Computed values

When MgCo4O8 [C2] is calculated with r2SCAN+U, the Néel transition temperature is 11 K, the T_ord (mean field) is 15 K, the paramagnetic Curie–Weiss temperature is -12 K, the width of the magnon spectrum is 9.1 meV, the spin-wave velocity along the fastest direction is 3.4 km s⁻¹ and the minimum spin-wave velocity is 1.6 km s⁻¹.

We ran r2SCAN+rVV10 on vacancy-ordered double perovskite Cs2SnBr6 and found that its mean atoms-in-molecules (AIM) basin volume for Cs is 37.2 Å³, its mean atoms-in-molecules (AIM) basin volume for Sn is 14.5 Å³ and its mean atoms-in-molecules (AIM) basin volume for Br is 37.3 Å³.

When a V5Si3/Si(110) Schottky junction, with Pd segregated at the interface is calculated with r²SCAN, the interfacial energy is 1.09 J m-2.

When Mo5Mn5Si6 [Amm2] is calculated with r²SCAN, the product of resistivity and electron mean free path along the least favourable axis is 32.1 ×10⁻¹⁶ Ω m² and the transport spin polarisation is 21 %.

We ran r²SCAN on Sr3Fe2IrO9 [P-3m1] and found that its paramagnetic Curie–Weiss temperature is -936 K.

When the Au(111)/PbI2 monolayer junction is calculated with r2SCAN+rVV10, the unrelaxed W_sep is 0.395 J m-2, the interlayer spacing at the contact is 3.08 Å, the WF of the contact is 5.19 eV and the vacuum level shift on adding the 2D layer is -0.789 eV.

We ran r²SCAN on Cu2PtRuO5 [P-1] (remark: the magnetic order is undecided) and found that its net spin moment is 0.05 μB per atom.

We ran r²SCAN on GdYRu2Si4 [Pm] and found that its μ_0M is 0.59 T and its spin polarization ratio at the Fermi level is -8 %.

We ran PBEsol on YTaAs [I4/mmm] (+1.5% biaxial strain in the (001) plane) and found that its frequency of the lowest Γ-point optical mode (negative values denote imaginary frequencies) is 118.0 cm⁻¹.

We ran r2SCAN+rVV10 on C16H24Cl6N2Pt [P-1] and found that its V/N is 10.8 Å³/atom.

We ran r²SCAN on Na3FeS3 [P21/c] and found that its modulus of rigidity is 13.6 GPa, its modulus of elasticity in tension is 35.4 GPa, its transverse contraction ratio is 0.30, its crystallographic density D_x is 2.40 g/cm³, its bulk modulus is 29.0 GPa and its universal anisotropy index A^U is 0.56.

When MgRh6Al5 [Immm] is calculated with r²SCAN, the average net Bader charge per Mg atom is 1.61 e, the average net Bader charge per Rh atom is -1.97 e and the average net Bader charge per Al atom is 2.04 e.

We ran rVV10 on a 2D sheet of NiSe2 [P-3m1] (2 ML) and found that its work function is 5.21 eV.

When Ga4Al4Se7S [P3m1] (under an applied pressure of 1.5 GPa) is calculated with r2SCAN+D3(BJ), the V/N is 23.3 Å³/atom.

When C16H6O10V2 [I4122] is calculated with r2SCAN+rVV10, the oxygen 2p occupation number per atom is 4.7 and the occupied O 2p band center relative to the valence band maximum is -4.72 eV.

We ran HSE06 on Fe2RhO6 [P42/mnm] and found that its computed bandgap energy is 0.00 eV.

When C14H12N2O2 [Pc] is calculated with r2SCAN+rVV10, the density-of-states mass of conduction electrons is 8.2 m_e, the N_C (300 K) is 5.8e+20 per cm³, the energy offset of the second conduction band from the first is 0.00 eV, the m_h is 7.3 m_e, the hole DOS effective mass is 6.7 m_e and the 300 K effective density of valence-band states N_V is 4.4e+20 per cm³.

When I4/mcm TlInTe2(211) on F-43m AlSb(110) is calculated with r2SCAN+rVV10 with HSE06 band edges, the valence-band edge of TlInTe2 above that of AlSb is -0.07 eV and the conduction-band edge of TlInTe2 above that of AlSb is -0.71 eV.

We ran r²SCAN on the (010) surface of BaSn2O3 [C2/c] (ending in 2 Sn over 2 O) and found that its energy separation of unfilled surface states below the conduction-band bottom is 0.31 eV and its isotropic surface stress f (tensile positive) is 0.0 N/m.

When SrLaAgAu [Amm2] is calculated with r²SCAN, the plasma frequency ω_p is 3.70 eV, the rms Fermi velocity ⟨v_F²⟩^(1/2) is 4.56 ×10⁵ m/s, the ρ_0λ product is 17.3 ×10⁻¹⁶ Ω m², the minimum plasma energy ħω_p is 2.80 eV, the ω_p,max is 4.44 eV and the product of resistivity and electron mean free path along the most favourable axis is 12.2 ×10⁻¹⁶ Ω m².

When MnTaO4 [C2/m] (300 K) is calculated with r2SCAN+U, the wavenumber below which modes carry 50% of the heat in a polycrystal with 100 nm grains is 85 cm⁻¹ and the wavenumber below which modes carry 90% of the heat in a polycrystal with 100 nm grains is 276 cm⁻¹.

When SmCoGa2 [Cmmm] is calculated with r²SCAN, the bulk modulus B is 94 GPa.

When Mo2O4(PO4) [P212121] is calculated with HSE06, the computed bandgap energy is 0.00 eV.

When C11H23FeN2SSi2 [P-1] is calculated with r2SCAN+rVV10, the C11 is 15.4 GPa, the C12 is 6.1 GPa, the C13 is 6.1 GPa, the C22 is 22.9 GPa, the C23 is 3.7 GPa and the C33 is 20.7 GPa.

We ran r²SCAN on a Ca2Rh2Ga3Sn(001) slab [Cm] (terminated by Ga over CaRh and, on the other side, terminated by Ga over Ca) and found that its averaged surface energy E_surf is 1.12 J m-2 and its azimuthally averaged mean surface stress (tensile > 0) is 0.9 N/m.

We ran MS2 on beta-AgAlO2 (under uniaxial strain of +1.5% in the [010] direction) and found that its computed bandgap energy is 0.85 eV. In experiments on unstrained AgAlO2 (Pna21), the band gap is 2.83 eV.

We ran r²SCAN on the random-alloy phase of Sc0.7Ti2.3InN [Pm-3m] and found that its V/N is 15.4 Å³/atom.

We ran r2SCAN+rVV10 on Li2AgCuBr4 [Pmn21] and found that its energy separation between the two highest valence bands is 0.00 eV.

We ran r²SCAN on Sc5Pd2Pt5 [C2/m] and found that its volume-normalised absorption cross-section of a small spherical particle in water over 400–700 nm is 23 μm²/μm³ and its volume-normalised absorption cross-section of a small spherical particle in water over 700–1350 nm is 5.6 μm²/μm³.

We ran LDA on the (110) surface of Mg3Rh3Ga [Cmmm] and found that its surface energy per unit area is 1.53 J m-2.

When FeCuGa2 [P4/mmm] is calculated with LDA (remark: doubtful: it relaxed to a cell whose proportions differ from the given one's by over 8%), the V/N is 11.9 Å³/atom.

When n-type carriers in half-Heusler NdPdBi is calculated with r2SCAN+SOC (remark: The undoped crystal's own electrons and holes change the coefficient by 10 μV/K or more up to 10¹⁹ per cm³ at 300 K, up to 10²⁰ at 600 K and up to 10²⁰ at 900 K, and the second set's often at heavier doping and lower temperature too. Those values hang on the gap, and on giving electrons and holes the same relaxation time. In the DFT code and without spin-orbit coupling, HSE06 gives these bands a gap of 0.35 eV), the S at carrier concentration 1e+18 cm⁻³ and T = 300 K is -19 μV K⁻¹, the S at carrier concentration 1e+19 cm⁻³ and T = 300 K is -303 μV K⁻¹, the S at carrier concentration 1e+20 cm⁻³ and T = 300 K is -198 μV K⁻¹ and the S at carrier concentration 1e+21 cm⁻³ and T = 300 K is -49 μV K⁻¹.